At the r2SCAN level, Zr₃NbC (space group C2/m) shows a shear modulus of 67 GPa and a Young's modulus of 173 GPa.

At the r2SCAN level, Ca₂BN₂Cl (space group Pnma) (at 300 K) shows a lattice thermal conductivity (a) of 3.0 W/(m K), a lattice thermal conductivity (b) of 6.0 W/(m K) and a lattice thermal conductivity (c) of 2.9 W/(m K).

At the r²SCAN+rVV10 level, CsH₃PO₃F (space group P2₁/c) shows a hole mass (along b) of 8.4 m_e, a hole mass (at 10° from the normal to the bc plane) of 21 m_e and a hole mass (at 10° from c) of 37 m_e.

According to r²SCAN+rVV10, AuInTe₂ (space group I4̄2m) has a shear modulus of 9 GPa and a Young's modulus of 24 GPa.

At the r²SCAN + spin-orbit coupling level, electrons as charge carriers in LaCoC₂ (space group Cc) (remark: The undoped crystal's own electrons and holes change the coefficient by 10 μV/K or more up to 10²⁰ per cm³ at 300 K, up to 10²¹ at 600 K and up to 10²¹ at 900 K, and the second set's often at heavier doping and lower temperature too. Those values hang on the gap, and on giving electrons and holes the same relaxation time. r2SCAN usually makes a gap too narrow. HSE06 gives these bands a gap of 0.31 eV) shows a Seebeck coefficient at 900 K (doping 1e+18 per cm³) of -33 μV/K, a Seebeck coefficient at 900 K (doping 1e+19 per cm³) of -34 μV/K, a Seebeck coefficient at 900 K (doping 1e+20 per cm³) of -46 μV/K and a Seebeck coefficient at 900 K (doping 1e+21 per cm³) of -110 μV/K.

At the r²SCAN+rVV10 level, Ca3Pt (space group Cmcm) shows a resistivity times mean free path along worst axis of 48.8 ×10⁻¹⁶ Ω m².

According to B3LYP, CuHg(SeO₃)₂ (space group P2₁/c) (remark: it relaxed far from the starting structure) has a theoretical band gap of 3.86 eV.

According to r²SCAN+rVV10, Rb₃K₃MgCl₈ (space group R3̄m) has a quadrupole coupling size (K) of 2.42 MHz, a highest NQR line (K) of 1.26 MHz, a field gradient Vzz (Mg) of 0.056 ×10²¹ V/m², a field gradient's asymmetry (Mg) of 0.00, a quadrupole coupling size (Mg) of 0.268 MHz and a highest NQR line (Mg) of 0.080 MHz.

According to MACE-MPA-0 (machine-learned potential), a Sb-on-Sn substitution in a sheet of InSnTe (1 in 8) has a substitution energy of 0.12 eV.

According to r2SCAN, PtAg₃Au₄ (space group Immm) has a unscreened plasma energy of free electrons of 6.95 eV, a least unscreened plasma energy over polarisations of 6.14 eV, a plasmonic quality −ε1/ε2 at 633 nm of 1.1, a sunlight absorbed by an opaque piece of 25 %, a daylight through a 10 nm film of 37 % and a width of hyperbolic range of 0.00 eV.

According to r2SCAN, CuAgAu₁₄ (space group Amm2) has an electrons per atom (filled shells, Cu 3d) of 9.8, a band centre from the Fermi level (filled shells, Cu 3d) of -2.12 eV, an electrons per atom (filled shells, Ag 4d) of 9.9, a band centre from the Fermi level (filled shells, Ag 4d) of -4.55 eV, an electrons per atom (filled shells, Au 5d) of 9.8 and a band centre from the Fermi level (filled shells, Au 5d) of -4.25 eV.

At the r2SCAN level, TiRh₃Ir₈ (space group P3̄m1) shows a magnetic moment of 0.00 μB/atom.

At the r2SCAN level, a (310)-oriented surface of InAl₂N₃ (space group Cmc2₁) (terminated by InAlN₂ over Al) shows a filled surface states above valence top of 0.47 eV, an empty surface states below conduction bottom of 0.59 eV and a tensile surface stress averaged over directions of -1.4 N/m.

According to r²SCAN with HSE06 band edges, an O vacancy defect in ordered Mg₀.₅Cd₀.₅O (space group R3m) (site 3a at 0 0 0.89) (remark: further charges may be stable) has an emission width at 300 K (electron capture at charge +1) of 0.40 eV.

At the r²SCAN+D3(BJ) level, montroydite (mercuric oxide) (-2% biaxial strain in the (001) plane) shows a lowest optical phonon at the zone centre (negative if imaginary) of 34.97 cm⁻¹.

According to r²SCAN with HSE06 band edges, a Zr₃In contact on c-BN(110) (remark: this method failed its lab check) has an electron barrier of 3.46 eV and a hole barrier of 2.33 eV.

At the r²SCAN+rVV10 level, cubic VN(100) deposited on monoclinic ZrS₃(001) shows a shortest distance across of 2.73 Å and an interface dipole of -0.990 eV.

According to r²SCAN+rVV10 with HSE06 band edges, cubic SrZrO₃(100)/cubic TiNiSn(100), fit 2 has a valence offset (film less substrate) of -2.71 eV and a conduction offset (film less substrate) of 1.54 eV.

Measurements on RbLiMo3O10 (Pnma) find a volume of 14.59 Å³/atom (296 K, diffraction). At the r2SCAN level, RbLiMo₃O₁₀ (space group Pnma) shows a volume of 14.9 Å³/atom.

According to HSE06, SrPuN2 (space group P63/mmc) has a theoretical least direct gap of 1.19 eV.

Experimentally, Ag2SeO3 (P21/c) has a density of 5.93 g/cm³ (298 K). According to r2SCAN, silver selenite (Ag₂SeO₃) (space group P2₁/c) has a shear modulus of 8.4 GPa, a Young's modulus of 23.7 GPa, a Poisson ratio of 0.41, a density of 6.53 g/cm³, a hydrostatic bulk modulus of 44.6 GPa and a universal anisotropy index of 0.95.

According to r2SCAN, Ti3RhC2 (space group P63/mmc) has a width of hyperbolic range of 0.00 eV and a mean interband ε2 from 800 to 2500 nm of 34.

According to r2SCAN, a (010)-oriented surface of BCBF (BaCa(BO₃)F) (space group Cm) (terminated by O over CaF, from the bulk band edges) has a surface ionization energy of 5.81 eV.

At the r²SCAN + spin-orbit coupling level, YScRu₄ (space group F4̄3m) shows an orbital moments (spins along a, Sc) of -0.002 μB and an orbital moments (spins along a, Ru) of 0.019 μB.

At the r²SCAN shifted to the HSE06 gap level, CsRa2BiO5 (space group Immm) shows a refractive index at long wavelengths of 2.03, an electronic permittivity of 4.11, a refractive index at 589 nm of 2.11, a birefringence at long wavelengths of 0.065, a birefringence at 589 nm of 0.081 and an onset of direct absorption at 1 per μm of 2.98 eV.

At the r2SCAN level, Nb₁₀Si₆B (space group P3̄1m) shows an electrons per atom (filled shells, Nb 4d) of 4.3, a band centre from the Fermi level (filled shells, Nb 4d) of -2.76 eV, an electrons per atom (filled shells, Si 3p) of 2.8, a band centre from the Fermi level (filled shells, Si 3p) of -3.69 eV, an electrons per atom (filled shells, B 2p) of 2.4 and a band centre from the Fermi level (filled shells, B 2p) of -3.11 eV.

According to r²SCAN+rVV10, fcc Ag(100) deposited on cubic KBr(100) has a shortest distance across of 3.22 Å and an interface dipole of 1.20 eV.

At the PET-MAD-S 1.6 (machine-learned potential) level, Ga₂BAs₂Sb (space group Imm2) shows a lowest optical phonon at the zone centre (negative if imaginary) of 90.18 cm⁻¹.

According to HSE06, In₃P₂ (space group R3̄m) (on the lattice of In3As2) (remark: without LO-TO splitting) has a highest zone-center phonon of 196 cm-1.

At the r²SCAN+rVV10 level, C5H3ClCuN2O2 (space group Pbcm) shows a quadrupole coupling size (O) of 6.18 MHz, a highest NQR line (O) of 1.68 MHz, a field gradient Vzz (N) of -5.83 ×10²¹ V/m², a field gradient's asymmetry (N) of 0.17, a quadrupole coupling size (N) of 2.88 MHz and a highest NQR line (N) of 2.28 MHz.

According to r²SCAN+rVV10, Ni(001) in contact with corundum-type Al₂O₃(112̄0) has a spacing of 1.62 Å.

At the r²SCAN + spin-orbit coupling level, holes in Ag2SnSiS4 (space group Pmn21) shows a Seebeck coefficient at 300 K (doping 1e+18 per cm³) of 610 μV/K, a Seebeck coefficient at 300 K (doping 1e+19 per cm³) of 413 μV/K, a Seebeck coefficient at 300 K (doping 1e+20 per cm³) of 222 μV/K and a Seebeck coefficient at 300 K (doping 1e+21 per cm³) of 61 μV/K.